SnGe11 in R3, No. 146 by r2SCAN+D3(BJ) → density of states N(E) averaged over approximately EF ± 0.4 eV 0.035 states/eV per atom
La2AlPtGe2 in Pc, No. 7 by r²SCAN → density of states N(E) averaged over approximately EF ± 0.4 eV 0.548 states/eV per atom, maximum zone-centre phonon frequency ω_max of the modelled cell 347.3 cm^-1, mixing enthalpy with respect to I41md LaAlGe and I41md LaPtGe 22.02 meV per atom
ZrCu4Al8 in I4/mmm, No. 139 by r2SCAN-L → density of states N(E) averaged over approximately EF ± 0.4 eV 0.334 states/eV per atom
HfTaSi in P4/nmm, No. 129 by r2SCAN-L → density of states N(E) averaged over approximately EF ± 0.4 eV 0.419 states/eV per atom
Mg4IrPtSn2 in P-6m2, Mn substituting for Ir, 1 in 4 by r²SCAN → density of states N(E) averaged over approximately EF ± 0.4 eV 0.273 states/eV per atom, degree of spin polarisation around EF -25.63 %, maximum local spin moment 3.528 μB
Sc8BiSbTe6 in Fmm2, No. 42, -2% [010] uniaxial strain by r²SCAN → density of states N(E) averaged over approximately EF ± 0.4 eV 0.570 states/eV per atom, strain energy 2.287 meV per atom, axial stress under uniaxial loading (tensile positive) -1.526 GPa
Hf2SnVSe8 in P3m1, No. 156 by rVV10 → density of states N(E) averaged over approximately EF ± 0.4 eV 0.335 states/eV per atom, degree of spin polarisation around EF 60.87 %, maximum local spin moment 1.416 μB
Sc6PtP2Se3 in P-1, No. 2, neutral V_{Se} (site 2 of 2), 36-atom supercell by r²SCAN → density of states N(E) averaged over approximately EF ± 0.4 eV 0.536 states/eV per atom
body-centered cubic metallic lithium by DFT-LDA → density of states N(E) averaged over approximately EF ± 0.4 eV 0.480 states/eV per atom, polarization-averaged intraband plasma energy 6.883 eV, orientation-averaged ρλ product 8.867 10⁻¹⁶ Ω m² [expt.: plasma energy = 6.4 eV (Drude fit to optical data)]
TaRuCoPt in P2/m, No. 10 by DFT-LDA → density of states N(E) averaged over approximately EF ± 0.4 eV 0.816 states/eV per atom
A15 V3Sn in Pm-3n by rVV10 → density of states N(E) averaged over approximately EF ± 0.4 eV 1.389 states/eV per atom
Zr2IrCo in R-3m, No. 166, [110]–[001] shear strain: +0.75% by GGA-PBEsol → density of states N(E) averaged over approximately EF ± 0.4 eV 0.754 states/eV per atom, maximum local spin moment 1.127 μB, strain energy 0.182 meV per atom, shear stress σs 0.433 GPa